Computed values

| crystal | symmetry | case | experimental value | theory | remark | result |
|---|---|---|---|---|---|---|
| ZrRuRhAl | F-43m, No. 216 | - | - | DFT-r2SCAN | - | shear modulus G 106 GPa; Young's modulus 272 GPa; lateral contraction ratio ν 0.28; ρ_calc 8.69 g/cm3; incompressibility K 205 GPa; universal anisotropy index (5G_V/G_R + K_V/K_R − 6) 0.05 |
| Sc2Al | P6_3/mmc, No. 194 | - | - | LAK | - | cell volume per atom 21.6 Å3/atom |
| Rb2(HF)(BF4)F | Cm, No. 8 | - | - | DFT-r2SCAN | - | electron effective mass 0.56 mₑ |
| Cs2I4O11 | P21/c | self-trapped hole | - | DFT-r2SCAN | - | E_trap 0.73 eV; trap level above the valence band edge 2.21 eV; structural distortion energy ΔE_dist 1.48 eV |
| ZrVSi | P4/nmm, No. 129 | - | - | r2SCAN+D4, from the Fermi surface | - | average Drude plasma frequency 3.69 eV |
| Mg5In4Sn2 | Pbam, No. 55 | - | - | DFT-r2SCAN | - | density of states at the Fermi energy including spin-orbit interaction 0.38 per eV per atom |
| Nb2Pd8As | Immm | - | - | DFT-r2SCAN | - | volume-normalized absorption cross section of a small nanosphere in water (400–700 nm) 9.9 μm²/μm³; volume-normalized absorption cross section of a small nanosphere in water (700–1350 nm) 3.9 μm²/μm³ |
| BaAu2S2 | I4_1/amd, No. 141 | electrons in the conduction band | - | r2SCAN + spin-orbit coupling | - | peak τ-scaled power factor σS²/τ at 300 K 6.8 ×10¹⁰ W/(m K² s); peak τ-scaled power factor σS²/τ at 600 K 20 ×10¹⁰ W/(m K² s); peak τ-scaled power factor σS²/τ at 900 K 39 ×10¹⁰ W/(m K² s) |
| C11H18N4S3 | P2_1, No. 4 | - | - | r2SCAN+rVV10 shifted to the HSE06 gap | - | photon energy at which the direct absorption coefficient reaches 1 μm⁻¹ 3.68 eV; calculated optical absorption onset relative to E_g 0.33 eV; photon energy at which the direct absorption coefficient reaches 10 μm⁻¹ 3.73 eV; direct absorption coefficient at 589 nm 0.00 per μm; η_max of an ideal 0.5 μm thick solar cell (direct transitions only) 0.6 % |
| CaMg5Ga2 | Immm, No. 71 | - | - | DFT-r2SCAN | - | bare intraband plasma frequency ħω_p 4.69 eV; lowest principal unscreened plasma frequency 4.52 eV; ħω of the lowest plasmon 11.66 eV; localized surface plasmon resonance quality factor −ε_1/ε_2 at 633 nm 0.42; opaque-surface solar absorptance α_sol 35 %; daylight transmittance of a 10 nm film 17 % |
| Fe2Cr3O12 | Pbcn | - | - | r2SCAN+U | - | Fe 3d PDOS per atom integrated over occupied states 5.5; normalized first moment of the occupied Fe 3d projected density of states about the VBM -5.61 eV; Cr 3d PDOS per atom integrated over occupied states 3.9; normalized first moment of the occupied Cr 3d projected density of states about the VBM -3.73 eV; O 2p PDOS per atom integrated over occupied states 4.7; normalized first moment of the occupied O 2p projected density of states about the VBM -2.30 eV |
| Mg2SiSe4 | Pnma | (100) surface, ending in Mg over 2 Se | - | DFT-r2SCAN | - | displacement of surface magnesium atoms away from the middle of the slab -1.65 Å |
| ZrS2I2 | P-1, No. 2 | - | - | r2SCAN+rVV10 | - | shear modulus G 10.2 GPa; Young's modulus 25.9 GPa; lateral contraction ratio ν 0.27; ρ_calc 4.40 g/cm3; incompressibility K 16.1 GPa; universal anisotropy index (5G_V/G_R + K_V/K_R − 6) 3.7 |
| KTa2Te4 | C2/m, No. 12 | wavelength: 1550, thickness: 10 | - | r2SCAN, for the best-conducting or the mean polarisation | above a zero of ε1 at 0.44 eV that is too damped to count | lowest plasmon energy (best-conducting or mean polarization) 16.30 eV |
| Ag3O | P-31m | - | - | r2SCAN + spin-orbit coupling | The undoped crystal's own electrons and holes change the coefficient by 10 μV/K or more up to 10²¹ per cm³ at 300 K, up to 10²¹ at 600 K and up to 10²¹ at 900 K, and the second set's often at heavier doping and lower temperature too. Those values, of which some even have their sign reversed, hang on the overlap, and on giving electrons and holes the same relaxation time. r2SCAN can close a real gap. HSE06 gives these bands no gap | σ/τ (undoped, 300 K) 64 ×10¹⁸ per Ω m s; σ/τ (undoped, 600 K) 67 ×10¹⁸ per Ω m s; σ/τ (undoped, 900 K) 72 ×10¹⁸ per Ω m s |
| Pt2Te3 | R-3m, No. 166 | - | volume = 23.54 Å³/atom (diffraction) | rev-vdW-DF2 | - | cell volume per atom 24.2 Å3/atom |